Crystal; Symmetry; Functional; Remark; Result; experiment
ScHfAg; Cmcm; DFT-r2SCAN; -; "Sc-site V_zz -2.40 ×10²¹ V/m²; EFG asymmetry parameter η at the Sc site 0.26; magnitude of the Sc quadrupole coupling constant 12.8 MHz; maximum scandium nuclear quadrupole resonance (NQR) frequency 2.72 MHz; Hf-site V_zz -14.7 ×10²¹ V/m²; EFG asymmetry parameter η at the Hf site 0.69"; -
Pt2Ge(10-10) deposited on CuPN2(110); -; r2SCAN+rVV10; -; "closest atomic contact across the interface 1.91 Å; interface dipole -0.25 eV"; -
Sc6PtP2Se3; C2/m; DFT-r2SCAN; -; "400–700 nm absorption cross section per volume of a sphere in water in the small-particle limit 13 μm²/μm³; 700–1350 nm absorption cross section per volume of a sphere in water in the small-particle limit 14 μm²/μm³"; -
CoIn4Cu5; P3m1; PBEsol+DMFT; -; "largest persistent d-electron local moment in the paramagnet 1.557 μ_B; largest instantaneous d-electron local moment 1.824 μ_B"; -
ε1-Cu3Ge; Pmmn; PET-OMAD-S (machine-learned potential); -; lowest optical-branch frequency at the BZ center (negative for an imaginary mode) 86.78 cm^-1; -
V5W2Al; I4/mmm; DFT-r2SCAN; metallic, and in good metals electrons carry most of the heat; "B/G 2.36; v_l 5.97 km s⁻¹; transverse elastic wave velocity v_t 3.11 km s⁻¹; average sound velocity 3.48 km s⁻¹; characteristic Debye temperature Θ 429 K; κ_min 1.2 W m-1 K-1"; -
Ba6RhIr; C2/m; r2SCAN+rVV10; -; C46 -0.6 GPa; -
IrSbP; P2_1/c; DFT-r2SCAN; -; ε_s 24.6; -
Pd8Ge2P; C2/m; DFT-r2SCAN; -; "C44 49.5 GPa; C55 35.2 GPa; C66 41.3 GPa; C15 -25.6 GPa; C25 19.7 GPa; C35 -0.4 GPa"; -
C16H12O; P-1; r2SCAN+rVV10; -; "C11 16.2 GPa; C12 7.8 GPa; C13 9.0 GPa; C22 26.9 GPa; C23 2.2 GPa; C33 22.6 GPa"; -
Rh2Si; Pnma; PBE0; -; "length of lattice vector a 5.403 Å; length of lattice vector b 3.921 Å; cell parameter along the c axis 7.330 Å"; a = 5.41, b = 3.93, c = 7.38 Å (X-ray diffraction, on the paper's own axes)
BaPtIn4; Pmma; DFT-r2SCAN; -; "400–700 nm absorption cross section per volume of a sphere in water in the small-particle limit 14 μm²/μm³; 700–1350 nm absorption cross section per volume of a sphere in water in the small-particle limit 3.8 μm²/μm³"; -